Computed values

At the r2SCAN+DMFT at 600 K with a fixed double counting, paramagnetic level, Ti₂ZrN in Cmmm, No. 65 shows a DMFT gap in the paramagnetic phase of 0.0 eV, a DMFT mass enhancement 1/Z of 1.09, an electronic specific heat coefficient γ per formula unit from dynamical mean-field theory of 3.6 mJ/(mol K²), an instantaneous on-site magnetic moment m_inst (DMFT) of 1.544 μ_B and a long-lived local magnetic moment (DMFT) of 0.08 μ_B. At the r2SCAN with spin–orbit coupling level, electrons in Mg5CdO6 in C2/m shows a Seebeck coefficient α for a doping density of 1e+18/cm³ at 300 K of -356 uV/K, a Seebeck coefficient α for a doping density of 1e+19/cm³ at 300 K of -170 uV/K and a Seebeck coefficient α for a doping density of 1e+20/cm³ at 300 K of -49 uV/K. According to r2SCAN+rVV10, a Fe(110)/YSi(010) junction has a work of separation of 2.69 J/m2, a minimum interfacial distance of 2.39 Å and a contact potential difference (CPD) of 2.67 eV. At the r2SCAN+rVV10 with HSE06 band edges level, a nitrogen-on-selenium substitution in ScAgP₂Se₆ in P3̄1c, No. 163 shows a number of unpaired spins in charge state 0 of 1 and a number of unpaired spins in charge state -1 of 0.00. According to rev-vdW-DF2, 1T-titanium diselenide has an average volume per atom of 21.4 Å³/atom. As measured, it has a volume of 21.80 Å³/atom (diffraction). According to PBEsol, Al2SbBi in R-3m has a DOS within ~0.2 eV of EF of 0.513 states/eV per atom and an average electron speed at the Fermi level of 8.246 10⁵ m/s. At the r²SCAN level, PdTi₂Sb₃ in P4̄m2, No. 115 (cell parameters taken from Hf₂PdSb₃) shows a mean NN distance of 2.892 Å and a ⟨d⟩ from the Ti site to its 9 NNs of 2.982 Å. At the r²SCAN level, CoGd₂Si₂ in C2/m, No. 12 shows a reflectivity for light of wavelength 450 nm of 43 %, a reflectivity for light of wavelength 550 nm of 46 %, a reflectivity for light of wavelength 633 nm of 46 % and a reflectivity for light of wavelength 650 nm of 46 %. At the r2SCAN with HSE06 band edges level, a hydrogen interstitial in Cu₃PSe₂S₂ in Pmn2₁, No. 31 shows an emission FWHM at 300 K for hole capture in charge state 0 of 0.31 eV. According to HSE06, the (010) surface of Zr2Mo3Ge4 in P21/c (10.2 Å film) (remark: doubtful: it includes the strain energy of another functional's geometry) has a surface energy of 1.93 J/m2. At the WC level, TaNO in C2/m (-4.5% uniaxial strain along [001]) shows a strain energy Es of 23.10 meV/atom and a σ (uniaxial, tension positive) of -11.57 GPa. At the r²SCAN level, Al₄CuNiCo₂ in P4mm, No. 99 shows an average volume per atom of 11.7 Å³/atom. According to r2SCAN+rVV10, the (133) surface of La2Ac4O6Te3 in Fmmm has a surface ionization potential (IP) of 3.62 eV. According to PBEsol, CoMgC in P4/nmm, No. 129 has a magnetic moment of 0.00 μB per atom. At the LC-ωPBE level, BiCu₂LaO₂S₂ in P4mm, No. 99 shows a theoretical minimum vertical band gap of 6.123 eV. At the PET-OMat-S (machine-learned potential) level, SnTi₃O₈ in P2, No. 3 (under uniaxial strain of +0.75% in the [100] direction) shows an average volume per atom of 11.0 Å³/atom. According to HSE06 with spin-orbit coupling, Hg₅Tl₂Te₈ in I4̄m2, No. 119 has an energy gap Eg from HSE06 with spin-orbit interaction of 0.00 eV and a topological gap (HSE06) of 0.00 eV. According to r2SCAN+rVV10 with HSE06 band edges, a Ti₃AlN(100)/BaMg₂Bi₂(0001) stack (remark: this method failed a lab check: a barrier's change between two metals on one substrate) has an n-type barrier height of 0.203 eV. According to r2SCAN+rVV10 with HSE06 band edges, tetragonal GeO₂(100) covered by KMgF₃(100) has a band offset VBM(KMgF₃) − VBM(GeO₂) of 0.218 eV and a band offset CBM(KMgF₃) − CBM(GeO₂) of 6.27 eV. At the vdW-DF2 level, lithium metathioborate in I4̄2d, No. 122 shows a C13 of 55.32 GPa, a C33 of 90.26 GPa, a C44 of 59.37 GPa, a νH of 0.251, a longitudinal sound speed in the polycrystalline material of 7.465 km/s and a transverse sound velocity vt of the polycrystalline aggregate of 4.303 km/s. According to r2SCAN+rVV10, ZrTl₂I₂Br₄ in C2/m, No. 12 has a Br 4p electron count per atom (filled states) of 5.3 and a barycentre of the filled part of the Br 4p band referenced to the valence band edge Ev of -1.87 eV. At the optB88-vdW level, Cu4Si in I4/m (+2.25% uniaxial strain along [001], other dimensions held) shows a DOS within ~0.2 eV of EF of 0.276 states/eV per atom, a strain energy Es of 3.063 meV/atom and a σ (uniaxial, tension positive) of 3.788 GPa. According to SevenNet-l3i5 (machine-learned potential), GaCuLi₂F₆ in C2/m, No. 12 has a minimum optical phonon frequency ω_min at the Γ point (imaginary modes negative) of -45.08 cm^-1. At the r2SCAN with HSE06 band edges level, a vacancy on the gallium sublattice in monoclinic AlGaO₃ in C2/m, No. 12 shows a zero-phonon line for electron capture in charge state -2 of 2.61 eV, a relaxation energy for electron capture in charge state -2 of 1.26 eV, a mean phonon energy of the q → q − 1 electron-capture transition with q = -2 of 75 meV, a Huang–Rhys factor (lower bound) for electron capture in the -2 charge state of 16.8, a classical barrier height Eb for radiationless electron capture at defect charge -2 of 0.37 eV and a PL band maximum ħω_max for radiative capture of a CBM electron in charge state -2 of 1.36 eV.